Calculated properties

Q: What does DFT (r2SCAN) give for La2Nb2O5S2 in I4/mmm?
A: The elastic stiffness C11 is 261 GPa, the elastic stiffness C12 is 102 GPa, the elastic stiffness C13 is 74.6 GPa, the elastic stiffness C33 is 182 GPa, the elastic stiffness C44 is 33.6 GPa and the elastic stiffness C66 is 78.2 GPa.

Q: What does DFT (r2SCAN) give for Cu2MgO4 in R3m, #160?
A: The unscreened plasma frequency is 0.88 eV, the RMS Fermi velocity is 1.17 ×10⁵ m/s, the ρ0λ product is 80.7 ×10⁻¹⁶ Ω m², the minimum unscreened plasma frequency is 0.67 eV, the max. plasma freq. is 0.97 eV and the ρλ product along the best axis is 67.1 ×10⁻¹⁶ Ω m².

Q: What does DFT (r2SCAN) give for LaMgNi2As2 in P-3m1?
A: The modulus of rigidity is 53.9 GPa, the modulus of elasticity is 139 GPa, the lateral contraction ratio ν is 0.29, the crystal density is 6.88 g/cc, the B is 107 GPa and the universal anisotropy index A^U is 1.1.

Task: estimate the r2SCAN+rVV10 result for orthorhombic Y4C5(010) grown on fcc Cu(110), lattice match 4.
Answer: ideal work of separation (W_sep) 3.00 J/m^2, closest atomic contact across the interface 2.01 Å and work function of the film minus that of the substrate -1.39 eV

Task: estimate the r2SCAN with HSE06's shift result for amorphous Ge25As15Te60 (remark: a learned potential made the glass; this method failed a lab check: Tauc gap, between like materials).
Answer: calculated band gap energy by the Tauc method 0.665 eV

Task: estimate the DFT (r2SCAN) result for Mn2Pt5Zn in Pbam, #55.
Answer: Vzz(Mn) -1.08 ×10²¹ V/m², ηQ(Mn) 0.47, abs(CQ) for Mn 8.61 MHz, highest ν_NQR(Mn) 2.48 MHz, Vzz(Zn) 2.39 ×10²¹ V/m² and ηQ(Zn) 0.75

Task: estimate the r2SCAN + SOC result for negative charge carriers (e⁻) in Mg3CrN4 in Pmn2_1, #31.
Answer: maximum S²σ/τ at 300 K 18 ×10¹⁰ W/(m K² s), maximum S²σ/τ at 600 K 27 ×10¹⁰ W/(m K² s) and maximum S²σ/τ at 900 K 28 ×10¹⁰ W/(m K² s)

In experiments on Cu (Fm-3m), the longitudinal speed of sound is 4.76 km/s (polycrystal, 295 K) and the transverse speed of sound is 2.27 km/s (approximate). In experiments on Cu (fcc, Fm-3m), the shear modulus is 48 GPa and the Poisson's ratio is 0.34 (293 K). In experiments on Cu (phase not stated), the Young's modulus is 117 GPa (73 K).
Task: estimate the GFN1-xTB (tight binding) result for hcp Cu.
Answer: G_Hill 19.12 GPa, aggregate Young's modulus Y (VRH) 52.77 GPa, E − E_fcc 0.59 meV per atom, Poisson's ratio νH in the Hill approximation 0.380, longitudinal wave velocity of the polycrystalline aggregate 3.623 km/s and polycrystalline transverse sound velocity 1.592 km/s

Q: What does r2SCAN + SOC give for p-type carriers in Na2Pd(SeO4)2 in P-1, #2 (remark: The holes are so heavy that they may hop rather than move in bands, which the calculation assumes)?
A: The Seebeck coefficient at 900 K and a carrier concentration of 1e+18 cm⁻³ is 826 μV/K, the Seebeck coefficient at 900 K and a carrier concentration of 1e+19 cm⁻³ is 627 μV/K, the Seebeck coefficient at 900 K and a carrier concentration of 1e+20 cm⁻³ is 428 μV/K and the Seebeck coefficient at 900 K and a carrier concentration of 1e+21 cm⁻³ is 227 μV/K.

Q: What does DFT (r2SCAN) give for Ti3CrGa2C2 in P3m1, #156?
A: The unscreened plasma frequency is 2.36 eV, the RMS Fermi velocity is 2.90 ×10⁵ m/s, the ρ0λ product is 28.7 ×10⁻¹⁶ Ω m², the minimum unscreened plasma frequency is 1.11 eV, the max. plasma freq. is 2.78 eV and the ρλ product along the best axis is 21.1 ×10⁻¹⁶ Ω m².

Q: What does TASK give for Pd4CuAgSn2 in P4/nmm, #129?
A: The calculated energy gap is 0.00 eV.

Task: estimate the r2SCAN shifted to the HSE06 gap result for In2MoO6 in P4_2/mnm, #136.
Answer: ordinary index no at 589 nm (E ⊥ c) 2.45 and n (E ∥ c, λ = 589 nm) 2.55

Task: estimate the r2SCAN+rVV10 result for K2YUTe4 in P2/m, #10.
Answer: Vzz(Y) 0.43 ×10²¹ V/m² and ηQ(Y) 0.58

Task: estimate the DFT (r2SCAN) result for Li5OsO5 in C2/m.
Answer: spacing between the uppermost valence band and the next one of like spin 0.05 eV

Task: estimate the r2SCAN + SOC result for CrZn2Al8 in C2/m.
Answer: spin-only magnetisation 0.19 T

Q: What does DFT (r2SCAN) give for Ti3AuC in P2_1/m, #11?
A: The ρ × λ (worst axis) is 53.3 ×10⁻¹⁶ Ω m².